{"compound": "Mn2Pd", "space_group": "Pnma", "method": "r2SCAN", "maximum magnetic moment on an individual atom [μB]": 4.00, "Js [T]": 0.05, "magnitude of the spin polarisation P at the Fermi energy [%]": 13, "energy by which FM order is favored over the best competing order [meV per magnetic atom]": -158}
{"compound": "Ni₂CoTi₃P₆O₂₄", "space_group": "P1, no. 1", "method": "r2SCAN+U", "computed smallest direct gap [eV]": 1.70}
{"compound": "Ca2HfTiSb4", "space_group": "P2/m", "system": "1 + 1 superlattice", "method": "SCAN", "remark": "doubtful: it includes the strain energy of another functional's geometry", "ΔEf [eV/atom]": -0.75}
{"compound": "nickel indium antimonide Ni₉In₂Sb", "space_group": "P4/mmm, no. 123", "method": "r2SCAN", "Ni 3d electron count per atom (filled states)": 8.9, "EF-referenced center of mass of the occupied Ni 3d partial DOS [eV]": -1.79, "In 5s electron count per atom (filled states)": 1.3, "EF-referenced center of mass of the occupied In 5s partial DOS [eV]": -6.65, "In 5p electron count per atom (filled states)": 2.5, "EF-referenced center of mass of the occupied In 5p partial DOS [eV]": -4.06}
{"compound": "α-arsenic", "method": "r2SCAN+D3(BJ)", "lattice constant a [angstrom]": 3.757, "c-axis length [angstrom]": 10.61, "calculated density [g/cm3]": 5.757, "mean distance to the closest neighbouring atom [angstrom]": 2.513, "distance from arsenic to the closest atom in its first coordination shell [angstrom]": 2.513, "longest center-to-vertex distance in the As coordination polyhedron [angstrom]": 2.513, "observed": "a = 3.76, c = 10.548 Å (α (metallic, rhombohedral), 299 K), density = 5780 kg/m³ (rhombohedral)"}
{"compound": "scandium chromium vanadium oxide Sc₂CrVO₆", "space_group": "R3, no. 146", "system": "at 300 kelvin", "method": "r2SCAN+U", "cubic anharmonic force as a percentage of the harmonic force at classical thermal displacements": 15, "100 × τ_4ph⁻¹/τ_total⁻¹ for heat-carrying modes": 3, "percent of lattice heat conduction due to interband phonon tunneling": 3}
{"compound": "Ba₂Sc₂B₄O₁₁", "space_group": "C2/c, no. 15", "system": "barium-on-scandium antisite defect (Ba(Sc)), at (0, 0, 0), Wyckoff 4a", "method": "r2SCAN with HSE06 band edges", "remark": "further charges may be stable", "acceptor level (0/−) above Ev [eV]": 1.20, "acceptor level (0/−) below Ec [eV]": 4.11}
{"compound": "Sc-Cr-Pt-Ga compound ScCrPt₄Ga₂", "space_group": "P4/mmm, no. 123", "method": "r2SCAN", "g(EF) [per eV per atom]": 0.13}
{"compound": "Zr-Pt-Ga compound Zr₄PtGa₃", "space_group": "P4/mmm, no. 123", "method": "r2SCAN", "V/N [Å³ per atom]": 18.5}
{"compound": "CoGe", "space_group": "P63/mcm", "system": "no spin", "method": "r2SCAN", "V/N [Å³ per atom]": 13.5}
{"compound": "cesium magnesium fluoride Cs₃MgF₅", "space_group": "I4/mcm, no. 140", "method": "r2SCAN", "average Bader charge of Cs [e]": 0.91, "average Bader charge of Mg [e]": 1.77, "average Bader charge of F [e]": -0.90}
{"compound": "Nb-Mo compound Nb₄Mo", "space_group": "I4/m, no. 87", "method": "mBEEF", "computed energy band gap [eV]": 0.00}
{"compound": "P63mc AlN(10-10) on P63/mmc Ru(10-10)", "method": "r2SCAN+rVV10", "remark": "this method missed its lab check", "out-of-plane electronic dielectric constant of the film": 4.20}
{"compound": "W-Fe-Al compound WFe₅Al₄", "space_group": "P4/mmm, no. 123", "method": "PET-OMat-S (machine-learned potential)", "ΔEf [eV/atom]": -0.27}
{"compound": "Ru-Co-Cu-Al compound Ru₄CoCu₃Al₈", "space_group": "Amm2, no. 38", "method": "r2SCAN", "V/N [Å³ per atom]": 12.9}
{"compound": "Sc3Sb2Se", "space_group": "Immm", "method": "r2SCAN", "plasma energy [eV]": 3.63, "r.m.s. Fermi speed [×10⁵ m/s]": 5.82, "ρλ [×10⁻¹⁶ Ω m²]": 22.2, "lowest plasma frequency ωp [eV]": 3.53, "ωp,max [eV]": 3.81, "product of resistivity and electron mean free path along the most favourable axis [×10⁻¹⁶ Ω m²]": 21.0}
{"compound": "UGeMoO₆", "space_group": "P4₂nm, no. 102", "method": "r2SCAN+U shifted to the HSE06 gap", "RI (long-wavelength limit)": 2.27, "optical permittivity ε_opt": 5.17, "real refractive index (589 nm)": 2.43, "birefringence Δn at long wavelengths": 0.156, "refractive-index anisotropy at 589 nm": 0.180, "photon energy hν at the 1 per micron onset of direct absorption [eV]": 2.38}
{"compound": "1T-palladium diselenide", "space_group": "P3̄m1, no. 164", "system": "under an applied pressure of 10 GPa", "method": "HSE12s", "lowest zone-centre optic mode frequency (negative when imaginary) [1/cm]": 131.4}
{"compound": "MgAcIO₆", "space_group": "P312, no. 149", "method": "r2SCAN", "electric field gradient (EFG) Vzz at magnesium nuclei [×10²¹ V/m²]": 0.75, "EFG asymmetry parameter η at the Mg site": 0.00, "magnitude of the Mg quadrupole coupling constant [MHz]": 3.59, "highest-frequency Mg NQR line [MHz]": 1.08, "electric field gradient (EFG) Vzz at actinium nuclei [×10²¹ V/m²]": -27.3, "EFG asymmetry parameter η at the Ac site": 0.00}
{"compound": "K8Pd3H8", "space_group": "C2/m", "method": "HSE06", "computed energy band gap [eV]": 1.53}
{"compound": "Pb4Ga4GeS12", "space_group": "P-421c", "system": "on the r2SCAN structure", "method": "CAM-B3LYP", "computed energy band gap [eV]": 5.78, "observed": "band gap = 2.35 eV (optical spectrum)"}
{"compound": "tantalum iridium antimonide Ta₄Ir₅Sb₅", "space_group": "I4̄, no. 82", "system": "mobile holes (h⁺)", "method": "HSE06 with spin–orbit coupling", "thermopower at 900 K for a doping level of 1e+18 cm⁻³ [uV/K]": 741, "thermopower at 900 K for a doping level of 1e+19 cm⁻³ [uV/K]": 544, "thermopower at 900 K for a doping level of 1e+20 cm⁻³ [uV/K]": 347, "thermopower at 900 K for a doping level of 1e+21 cm⁻³ [uV/K]": 159}
{"compound": "rubidium scandium plutonium chloride RbScPuCl₆", "space_group": "P3̄1c, no. 163", "method": "r2SCAN+rVV10", "E above hull [meV atom⁻¹]": 57, "cohesive energy [eV/atom]": 4.25, "calculated density [g/cm3]": 3.40, "formation energy per atom including spin-orbit coupling [eV/atom]": -2.375}
{"compound": "SrPdS2O", "space_group": "Cmcm", "system": "on the lattice of SrNiS2O", "method": "r2SCAN", "electronic DOS in a window of about ±0.2 eV centered on the Fermi energy [states/eV per atom]": 0.380}